Simulation summary

## HfPd3 [Pm-3m], neutral Pd vacancy, 32-atom cell
PBEsol results
remark: doubtful
mean density of states in a window of roughly ±0.4 eV centred on EF: 0.423 states/eV per atom

## elpasolite Cs2NaLaBr6 [Fm-3m]
r²SCAN+rVV10 results
normalized first moment of the occupied Br 4p projected density of states about the VBM: -0.95 eV

## TiFeLaCaO₆ [Pc, no. 7]
r²SCAN+U and HSE06 results
optical permittivity ε_opt: 5.07
lattice contribution to the static dielectric constant: 39.1
refraction index: 2.25
linear birefringence: 0.011
sub-bandgap reflectance: 0.148
electronic contribution to the polarizability: 16.2 Å³ per formula unit

## antifluorite rubidium selenide [Fm3̄m, no. 225]
r²SCAN+rVV10 results
ω_max: 142 cm⁻¹
highest Γ-point LO phonon wavenumber: 142 cm⁻¹
mean vibrational frequency: 78 cm⁻¹
TD derived from the average phonon frequency: 150 K
largest gap in the phonon spectrum: 0 cm⁻¹
ZPVE: 14.5 meV atom⁻¹

## Cs3B6H12S4Br [P63mc], electrons
r²SCAN+SOC results
absolute Seebeck coefficient S(T = 300 K) at doping level N = 1e+18 cm⁻³: -680 μV K⁻¹
absolute Seebeck coefficient S(T = 300 K) at doping level N = 1e+19 cm⁻³: -482 μV K⁻¹
absolute Seebeck coefficient S(T = 300 K) at doping level N = 1e+20 cm⁻³: -286 μV K⁻¹
absolute Seebeck coefficient S(T = 300 K) at doping level N = 1e+21 cm⁻³: -113 μV K⁻¹

## BaZnO2 [P3121]
HSE06 results
volume: 17 A^3/atom
lab value: volume = 17.00 Å³/atom (diffraction)

## YPt2 on GaAs(001)
r2SCAN results
interface energy: 0.38 J m⁻²

## CrCaSrF₇ [Pnma, no. 62]
r²SCAN+U results
main component Vzz of the EFG tensor at Sr: 6.58 ×10²¹ V/m²
EFG asymmetry parameter η at the Sr site: 0.34
magnitude of e²qQ/h at the Sr site: 48.5 MHz
highest-frequency Sr NQR line: 8.01 MHz
main component Vzz of the EFG tensor at Ca: -2.13 ×10²¹ V/m²
EFG asymmetry parameter η at the Ca site: 0.37